Computed values

SbI (space group C2/m) by rev-vdW-DF2 -> V/N 38.2 A^3/atom
Ni2Ga (space group P6_3/mmc), ISPIN = 1 by r²SCAN -> V/N 11.4 A^3/atom
NaRh2As2 (space group Pnma) by r2SCAN+rVV10 -> V/N 19.6 A^3/atom
Eu3O4Br (space group P4/mmm) by r²SCAN -> V/N 17.9 A^3/atom
L10 PdAg (space group P4/mmm) by rVV10 -> V/N 16.8 A^3/atom
LaZn (space group Pm-3m) by GGA-PBE -> V/N 26.6 A^3/atom [experiment: volume = 26.37 Å³/atom (diffraction)]
CaC6 (space group P6/mmm) by r²SCAN -> V/N 10.4 A^3/atom
CuZn4Te4Br (space group Cm) by r2SCAN+rVV10 -> V/N 27.1 A^3/atom